Simulation summary

Within DFT (PBEsol), KLuSe₂ (space group P3̄m1, No. 164) (biaxially strained by -1% in the (101̄0) plane) is found to have an energy relative to the unstrained cell of 1.481 meV/atom and a mean in-plane stress, positive in tension of -0.879 GPa. Within revPBE, calcium tungsten oxide (CaWO₄) (space group I4₁/a, No. 88) is found to have an isotropic shear modulus of 28.5 GPa, an isotropic Young's modulus of 74.3 GPa, an isotropic Poisson's ratio of 0.303, an elastic constant C11 of 114 GPa, an elastic constant C12 of 39.8 GPa and an elastic constant C13 of 40.6 GPa. In the lab, it shows a shear modulus of 37.23 GPa (tetragonal, 293 K, Hill average of single-crystal elastic constants), a Young's modulus of 96 GPa, a Poisson's ratio of 0.299 (tetragonal, 293 K, Hill average of measured adiabatic single-crystal elastic constants), a C11 of 146 GPa (tetragonal, single crystal, 298 K), a C12 of 62.6 GPa (tetragonal, single crystal, 298 K) and a C13 of 56.17 GPa (300 K, ultrasound velocities). Si2CGe (space group P63mc) (-2.25% biaxial strain in the (0001) plane) was studied in PET-OMAD-S (machine-learned potential), where its energy relative to the unstrained cell equals 8.976 meV/atom and its mean in-plane stress, positive in tension equals -4.191 GPa. Sn₃Te (space group P4/mmm, No. 123) was studied in r²SCAN+rVV10, where its bulk modulus equals 52 GPa. Within r²SCAN+U, CaCoGe₂O₆ (space group C2/c, No. 15) (absolute temperature 300 K) is found to have a lattice thermal conductivity of 5.3 W/(m K), an isotopically pure lattice thermal conductivity of 5.3 W/(m K), a lattice thermal conductivity in 100 nm grains of 3.9 W/(m K), a lattice thermal diffusivity of 2.0 mm²/s, an isochoric heat capacity of 2.60 MJ/(m³ K) and a heat capacity weighted anharmonic linewidth percent of frequency of 2.0. an AlAs₀.₃₇₅Sb₀.₆₂₅/In₀.₆₂₅Ga₀.₃₇₅As heterostructure (substrate: AlAs₀.₃₇₅Sb₀.₆₂₅(001)) was studied in HSE06 with spin–orbit coupling, where its electron barrier from the first layer into the second equals -1.073 eV, its hole barrier from the first layer into the second equals 0.012 eV, its theoretical first layer's gap equals 1.489 eV and its theoretical second layer's gap equals 0.429 eV. indium orthoniobate (InNbO₄) (space group Cmcm, No. 63) was studied in DFT (r2SCAN), where its field gradient Vzz (In) equals 6.64 ×10²¹ V/m², its field gradient's asymmetry (In) equals 0.95, its quadrupole coupling size (In) equals 124 MHz, its highest NQR line (In) equals 19.0 MHz, its field gradient Vzz (Nb) equals 4.12 ×10²¹ V/m² and its field gradient's asymmetry (Nb) equals 0.60. Within DFT (r2SCAN), Hf₃Co₂Cu (space group Cmmm, No. 65) is found to have a states at the Fermi level of 0.48 per eV per atom. Within r²SCAN+U+rVV10, KLi₂MnBr₆ (space group P1̄, No. 2) is found to have a distance to the next valence band of its spin of 0.22 eV. Rb3TlPu2Te6 (space group C2/m) was studied in r²SCAN+rVV10, where its formation energy equals -1.14 eV/atom. La₂Rh₃PtGe₄ (space group P4̄m2, No. 115) was studied in DFT (r2SCAN), where its states at the Fermi level equals 0.54 per eV per atom. Na₃TeF (space group Pm3̄m, No. 221) was studied in SCAN0, where its theoretical band gap equals 4.30 eV. K₄MnNp₃O₁₂ (space group Im3̄m, No. 229) was studied in r²SCAN shifted to the HSE06 gap, where its onset of direct absorption at 10 per μm equals 4.01 eV, its direct absorption at 589 nm equals 0.00 per μm and its efficiency of an ideal solar cell 0.5 μm thick by direct absorption equals 2.0 %. Within DFT (r2SCAN), BaLaSn (space group I4/mmm, No. 139) is found to have a mean interband ε2 from 800 to 2500 nm of 18. VNi4Ir (space group C2/m) was studied in DFT (r2SCAN), where its theoretical band gap with spin-orbit coupling equals 0.00 eV. Within DFT (LDA), GaAl5P4Sb2 (space group Cm) (remark: doubtful: it includes the strain energy of another functional's geometry) is found to have a formation energy of -0.37 eV/atom.